Computed values

zinc selenide (ZnSe), (001)-plane biaxial strain: -0.75% by HSE06@PBE → theoretical smallest direct gap 2.378 eV [expt.: ZnSe (F-43m): band gap = 2.7 eV (p-type)]
Ba₃Zr₂SnO₉ [P4/mmm] by DFT-PBE → theoretical smallest direct gap 2.875 eV
CsCl-type rubidium iodide by GW (G0W0 from PBE) → theoretical smallest direct gap 5.548 eV [expt.: RbI (rocksalt, Fm-3m): band gap = 6.1 eV]
Bi2Se2Te, sheet by PBE0@PBE → theoretical smallest direct gap 2.537 eV